Simulation summary

Within HSE06, RuZnLaSrO6 in P21, #4 is found to have a calculated minimum direct band gap of 2.74 eV.
Within HSE06, AcHAt2 in R3m is found to have a calculated minimum direct band gap of 3.88 eV, a calculated E_gap with SO coupling of 3.11 eV and a calculated smallest direct gap including spin–orbit coupling (SOC) of 3.11 eV.
Within HSE06, Al6Ge5 in R-3c, #167 is found to have a calculated minimum direct band gap of 1.12 eV and a calculated E_gap with SO coupling of 0.78 eV.
AgAl3As2Te2 in P-4m2 was studied in GW (G0W0 from r2SCAN), where its calculated minimum direct band gap equals 1.97 eV, its quasiparticle weight at the valence band maximum equals 0.78, its QP renormalization factor Z_CBM equals 0.80, its calculated E_gap with SO coupling equals 1.81 eV and its calculated smallest direct gap including spin–orbit coupling (SOC) equals 1.85 eV.
Within HSE06, K6O(PO4)Cl in F-43m is found to have a calculated minimum direct band gap of 3.31 eV and a calculated E_gap with SO coupling of 3.25 eV.
Ti2Ba3O7 in I4/mmm, #139 was studied in r²SCAN, where its calculated minimum direct band gap equals 2.36 eV.
Within HSE06, HfNp2K2Se6 in C2/m, #12 is found to have a calculated minimum direct band gap of 1.65 eV.
Sc2HoRb3Te6 in C2/m, #12 was studied in r2SCAN+rVV10 (remark: 4f levels left out), where its calculated minimum direct band gap equals 1.82 eV.
Within HSE06, sphalerite-type cadmium selenide is found to have a calculated minimum direct band gap of 1.52 eV and a calculated E_gap with SO coupling of 1.39 eV. In experiments on it, the band gap is 1.7 eV (zincblende, 300 K).
rock-salt lead polonide was studied in HSE06+D3, where its calculated minimum direct band gap equals 0.51 eV, its calculated E_gap with SO coupling equals 0.00 eV, its calculated density equals 10.05 g/cc and its decomposition energy ΔEd (compound minus competing phases) equals -125 meV atom⁻¹. Experimentally, it has a density of 9.6 g/cm³ (halite).
K2GeTeO6 in R3, #146 was studied in HSE06, where its calculated minimum direct band gap equals 4.96 eV, its calculated E_gap with SO coupling equals 4.79 eV and its calculated smallest direct gap including spin–orbit coupling (SOC) equals 4.95 eV.
Within HSE06, NpCe2Na3S6 in C2/m, #12 is found to have a calculated minimum direct band gap of 2.15 eV.
Cs2Fe2Br7 in Cm was studied in HSE06, where its calculated minimum direct band gap equals 2.12 eV.
Within r2SCAN+U+rVV10, NiBrCl2 in P-1, #2 is found to have a calculated minimum direct band gap of 1.31 eV.
Within HSE06, ThRb2Br4F2 in C2/m, #12 is found to have a calculated minimum direct band gap of 5.33 eV, a calculated E_gap with SO coupling of 5.08 eV and a calculated smallest direct gap including spin–orbit coupling (SOC) of 5.29 eV.
UVO11AsSe in P-1, #2 was studied in HSE06, where its calculated minimum direct band gap equals 3.46 eV and its calculated E_gap with SO coupling equals 3.28 eV.
Within HSE06, Ba5SiSb2 in Pnma is found to have a calculated minimum direct band gap of 0.95 eV, a calculated E_gap with SO coupling of 0.92 eV and a calculated smallest direct gap including spin–orbit coupling (SOC) of 0.95 eV.
Within HSE06, SnWO4 (stannous tungstate) in Pnna, #52 is found to have a calculated minimum direct band gap of 2.15 eV. In the lab, SnWO4 (β, cubic, P213) shows a band gap of 2.6 eV.
Within r2SCAN+U, rutile-type manganese difluoride is found to have a calculated minimum direct band gap of 3.69 eV. Measurements on it find a band gap of 9.0 eV (rutile).
NbI5 (niobium pentaiodide) in P21/c, #14 was studied in r2SCAN+rVV10, where its calculated minimum direct band gap equals 0.76 eV and its calculated E_gap with SO coupling equals 0.45 eV. As measured, NbI5 (phase not stated) has a band gap of 1.0 eV.
Li2PmNpO6 in R-3 was studied in r²SCAN (remark: 4f levels left out), where its calculated minimum direct band gap equals 1.42 eV, its calculated E_gap with SO coupling equals 1.07 eV and its calculated smallest direct gap including spin–orbit coupling (SOC) equals 1.09 eV.
Within HSE06, V3Na2O7 in C2/m, #12 is found to have a calculated minimum direct band gap of 2.44 eV.
Within HSE06, C14H14BrNO in P-1 is found to have a calculated minimum direct band gap of 2.82 eV and a calculated E_gap with SO coupling of 2.72 eV.
hexagonal Li3Sb in P63/mmc was studied in GW (G0W0 from r2SCAN), where its calculated minimum direct band gap equals 2.88 eV, its quasiparticle weight at the valence band maximum equals 0.77, its QP renormalization factor Z_CBM equals 0.79, its calculated E_gap with SO coupling equals 1.29 eV and its calculated smallest direct gap including spin–orbit coupling (SOC) equals 2.68 eV. Experimentally, Li3Sb (P63/mmc) has a band gap of 1.0 eV (hexagonal, n-type). Experimentally, Li3Sb (Fm-3m) has a smallest direct gap of 3.1 eV (film, optical).